Ru$_{3}$Al$_{2}$Si$_{3}$ in P$\bar{1}$, boron substitutional on silicon, Wyckoff 2i, at 0.27 0.03 0.52 in direct coordinates | DFT-HSE06 | trap level E$_{t}$ − E$_{v}$ (0/1−) 0.00 eV | trap depth E$_{c}$ − E$_{t}$ (0/1−) 0.60 eV
Fe$_{2}$CoRh (111) surface in Fm$\bar{3}$m | DFT-r2SCAN | surface formation energy 2.55 J/m²
Sc$_{4}$MgAl$_{3}$ in P4/mmm | DFT-r2SCAN | mean Bader atomic volume of scandium 13.5 Å^3 | mean Bader atomic volume of magnesium 8.7 Å^3 | mean Bader atomic volume of aluminum 32.3 Å^3
Rb$_{3}$Ho(BO$_{3}$)$_{2}$ in P$\bar{3}$m1 | DFT-r2SCAN | energy offset between the first and second valence bands 0.23 eV
HgCd$_{3}$Te$_{4}$ in P$\bar{4}$m2, hole-type charge carriers | HSE06 + SOC | thermoelectric power (TEP) at room temperature with doping of 1e+18 per cubic centimetre 454 uV/K | thermoelectric power (TEP) at room temperature with doping of 1e+19 per cubic centimetre 260 uV/K | thermoelectric power (TEP) at room temperature with doping of 1e+20 per cubic centimetre 98 uV/K | thermoelectric power (TEP) at room temperature with doping of 1e+21 per cubic centimetre 33 uV/K
BiNb6S8 in P-3 | DFT-r2SCAN | density of states at the Fermi energy including spin-orbit interaction 0.20 per eV per atom
Ca$_{2}$NF in Fd$\bar{3}$m | DFT-r2SCAN | incompressibility K 76.3 GPa
WRuAl$_{2}$ in P4/mmm | DFT-r2SCAN | atomic volume 14.5 A^3/atom
BaZrPb$_{2}$O$_{6}$ in P4mm | DFT-PBEsol (remark: doubtful) | hole effective mass (harmonic mean over directions) 0.944 m_e
Cs$_{2}$LaYSe$_{4}$ in P$\bar{3}$m1 | r²SCAN+rVV10 | atomic volume 33.8 A^3/atom
La$_{2}$Pd$_{4}$GaSn$_{3}$ in P$\bar{4}$m2 | DFT-r2SCAN | ρλ product along the least favorable axis 25.9 ×10⁻¹⁶ Ω m²
CuSn$_{2}$Sb$_{3}$ in Cc | r²SCAN+rVV10 | shear modulus of elasticity 24 GPa | Young's modulus of elasticity 63 GPa
C10H20O2Si in P-1 | r²SCAN+rVV10 | H 1s electron count per atom (filled states) 0.7 | centroid of the occupied H 1s PDOS (E$_{VBM}$ = 0) -4.24 eV | Si 3p electron count per atom (filled states) 1.3 | centroid of the occupied Si 3p PDOS (E$_{VBM}$ = 0) -4.13 eV | C 2p electron count per atom (filled states) 3.1 | centroid of the occupied C 2p PDOS (E$_{VBM}$ = 0) -3.37 eV
Y2As4O9 in P-1 | DFT-r2SCAN | rms displacement of Y along the a axis at 298 K 0.079 Å | r.m.s. amplitude of vibration of yttrium parallel to the b axis at 298 K 0.074 Å | r.m.s. amplitude of thermal vibration of Y along the c-axis at T = 298 K 0.102 Å | rms displacement of As along the a axis at 298 K 0.113 Å | r.m.s. amplitude of vibration of arsenic parallel to the b axis at 298 K 0.093 Å | r.m.s. amplitude of thermal vibration of As along the c-axis at T = 298 K 0.092 Å
KBa$_{4}$Sr$_{3}$Bi$_{3}$Te$_{3}$ in R3 | r²SCAN+rVV10 | shear modulus of elasticity 17 GPa | Young's modulus of elasticity 42 GPa
V$_{2}$Cu$_{3}$Ni$_{3}$ in Pmmm, under uniaxial strain of +2.4% in the [010] direction | PBEsol+DMFT | largest paramagnetic-state d-shell local moment at long times 2.062 Bohr magnetons | maximum instantaneous local moment of a d shell 2.639 Bohr magnetons
Ag$_{2}$CdZn$_{3}$Ga$_{2}$S$_{8}$ in P1, missing sulfur atom, Wyckoff position 1a (0.39, 0.01, 0.01) | r²SCAN with HSE06 band edges (remark: further charges may be stable) | no-phonon line energy for hole trapping by the defect in charge state +1 1.51 eV | classical barrier for nonradiative hole capture in charge state +1 0.00 eV
VMoRu in P4/nmm | DFT-r2SCAN | elastic constant C$_{11}$ 446 GPa | elastic constant C$_{12}$ 153 GPa | elastic constant C$_{13}$ 174 GPa | elastic constant C$_{33}$ 399 GPa | elastic constant C$_{44}$ 96.1 GPa | elastic constant C$_{66}$ 111 GPa
TaNb in P21/m | DFT-r2SCAN | average Bader charge of Ta -0.10 e | average Bader charge of Nb 0.10 e
Rb$_{3}$RhO$_{4}$ in I4/mmm, under uniaxial strain of -1% in the [100] direction | DFT-r2SCAN | unit-cell parameter c 7.341 Å | volumetric mass density 4.494 g/cm3 | average distance from each atom to its closest neighbor 2.246 Å | minimum first-shell distance around O 1.853 Å | longest O–neighbour distance in the first coordination sphere 1.853 Å | average lateral strain 0.337 %
(NH4)2PO3F in Pna21 | r²SCAN+rVV10 | atomic volume 8.8 A^3/atom [measured: volume 9.03 Å³/atom (260 K, diffraction)]
Li$_{2}$Mg$_{2}$P$_{3}$O$_{9}$N in P2$_{1}$3, fluorine substitutional on oxygen, Wyckoff position 12b (0.01, 0.89, 0.21), chemical potentials fixed by the host's decomposition products | r²SCAN with HSE06 band edges | defect formation energy at the valence band maximum (q = +1) -2.38 eV | defect formation energy at the valence band maximum (q = 0) 2.50 eV | defect formation energy at the valence band maximum (q = -1) 6.12 eV
Ag2SnSiTe4 in Fmm2, electrons | HSE06 + SOC | max. power factor/τ (Seebeck magnitude ≥ 100 μV/K, T = 300 K) 2.0 ×10¹⁰ W/(m K² s)
La2Pd21Si6 in Fm-3m | DFT-r2SCAN | formation energy -0.74 eV atom⁻¹